DFT results

We ran r2SCAN meta-GGA on Ta2C(1 0 1) surface (Pnma) (Ta-terminated, with Ta and Ta beneath) and found that its azimuthally averaged tensile surface stress is 2.5 N/m.
We ran r2SCAN meta-GGA on CaPtIn3 (Pnma) and found that its plasma energy ħω_p is 3.37 eV, its RMS Fermi velocity is 6.52 ×10⁵ m/s, its ρλ is 29.6 ×10⁻¹⁶ Ω m², its smallest principal plasma frequency is 2.29 eV, its maximum Drude plasma frequency is 4.64 eV and its ρλ product along the best axis is 16.1 ×10⁻¹⁶ Ω m².
When GaPt6Rh (Fmmm) is calculated with r2SCAN meta-GGA, the plasma energy ħω_p is 4.62 eV, the RMS Fermi velocity is 3.29 ×10⁵ m/s, the ρλ is 8.58 ×10⁻¹⁶ Ω m², the smallest principal plasma frequency is 4.05 eV, the maximum Drude plasma frequency is 4.99 eV and the ρλ product along the best axis is 7.81 ×10⁻¹⁶ Ω m².
Experiment gives Zn2Te3O8 (C2/c) a formation enthalpy of -1722 kJ/mol, or -1.373 eV/atom (powder, 298.15 K, acid-solution calorimetry in 5 N HCl). We ran B3LYP on Zn2Te3O8 (C2/c) (remark: it relaxed far from the starting structure) and found that its E_form is -1.20 eV/atom.
When Nb2Ni2Ru (P4/mbm) is calculated with r2SCAN meta-GGA, the maximum ρλ over the transport axes is 18.8 ×10⁻¹⁶ Ω m².
When Al6P3AsSb2 (P3m1) is calculated with DFT (PBEsol), the frequency of the lowest Γ-point optical mode (negative values denote imaginary frequencies) is 37.58 cm^-1, the isotropic average of the lattice thermal conductivity tensor at 300 K is 21.79 W m-1 K-1, the lattice thermal conductivity κ_⊥ (normal to c) at 300 K is 27.55 W m-1 K-1 and the lattice thermal conductivity (κ_xx + κ_yy + κ_zz)/3 at 300 K with one isotope per element is 21.99 W m-1 K-1.
When C12H19N5O2 (P-1) is calculated with r2SCAN+rVV10, the electron DOS effective mass is 6.1 m_e, the effective density of states at the conduction band edge at 300 K is 3.8e+20 cm^-3, the ΔE to next CB is 0.14 eV, the m_h* is 11 m_e, the m*_DOS,h is 9.5 m_e and the effective density of states for holes at T = 300 K is 7.3e+20 cm^-3.
When amorphous Zn52Ge28W20 oxide is calculated with r2SCAN+rVV10 (remark: a learned potential made the glass), the harmonic c_V at 100 K is 0.200 J g⁻¹ K⁻¹, the harmonic c_V at 150 K is 0.281 J g⁻¹ K⁻¹, the harmonic c_V at 200 K is 0.342 J g⁻¹ K⁻¹, the harmonic c_V at 250 K is 0.388 J g⁻¹ K⁻¹, the harmonic c_V at 300 K is 0.423 J g⁻¹ K⁻¹ and the harmonic c_V at 400 K is 0.471 J g⁻¹ K⁻¹.